r2SCAN predicts that trigonal Ba₃Ge₆O₁₂N₂ (P3̄) has an ω_max of 882 1/cm, a highest longitudinal-optic mode frequency at the Brillouin zone centre of 882 1/cm, a phonon band centre of 372 1/cm, a θD (from mean phonon frequency) of 713 K, a width of the largest phonon bandgap of 146 1/cm and a ZPE of 69.1 meV per atom.
r2SCAN predicts that tetragonal Ba₂AgScO₄ (P4/mmm) has an ω_max of 731 1/cm, a highest longitudinal-optic mode frequency at the Brillouin zone centre of 645 1/cm, a phonon band centre of 250 1/cm, a θD (from mean phonon frequency) of 479 K, a width of the largest phonon bandgap of 47 1/cm and a ZPE of 46.4 meV per atom.
r2SCAN gives monoclinic ordered Cs₀.₅K₀.₅C₂N₃ (C2/c) an ω_max of 2280 1/cm, a highest longitudinal-optic mode frequency at the Brillouin zone centre of 2280 1/cm, a phonon band centre of 565 1/cm, a θD (from mean phonon frequency) of 1084 K, a width of the largest phonon bandgap of 806 1/cm and a ZPE of 105.1 meV per atom.
r2SCAN predicts that CuIrSiS4 (Imma) has an ω_max of 474 1/cm, a highest longitudinal-optic mode frequency at the Brillouin zone centre of 474 1/cm, a phonon band centre of 273 1/cm, a θD (from mean phonon frequency) of 524 K, a width of the largest phonon bandgap of 0 1/cm and a ZPE of 50.8 meV per atom.
r2SCAN gives mcbirneyite (copper(II) orthovanadate) an ω_max of 953 1/cm, a highest longitudinal-optic mode frequency at the Brillouin zone centre of 953 1/cm, a phonon band centre of 380 1/cm, a θD (from mean phonon frequency) of 728 K, a width of the largest phonon bandgap of 130 1/cm and a ZPE of 70.6 meV per atom.
r2SCAN+rVV10 gives GeSb2Te4 (R3m) an ω_max of 186 1/cm, a phonon band centre of 94 1/cm, a θD (from mean phonon frequency) of 180 K, a width of the largest phonon bandgap of 0 1/cm, a ZPE of 17.4 meV per atom and a specific heat at constant volume at 298 K of 0.207 J/(g K). When GeSb2Te4 (trigonal layered septuple-layer structure with Ge/Sb site disorder, R-3m) is measured, the Debye temperature is 164 K (single crystal, calorimetric, low-temperature heat capacity fit).
r2SCAN predicts that orthorhombic AuSn (Pnma) has an ω_max of 142 1/cm, a phonon band centre of 81 1/cm, a θD (from mean phonon frequency) of 155 K, a width of the largest phonon bandgap of 0 1/cm, a ZPE of 15.0 meV per atom and a specific heat at constant volume at 298 K of 0.156 J/(g K).
r2SCAN predicts that orthorhombic Sr(N₃)₂ (strontium azide) (Fddd) has an ω_max of 2247 1/cm, a highest longitudinal-optic mode frequency at the Brillouin zone centre of 2247 1/cm, a phonon band centre of 567 1/cm, a θD (from mean phonon frequency) of 1087 K, a width of the largest phonon bandgap of 733 1/cm and a ZPE of 105.4 meV per atom.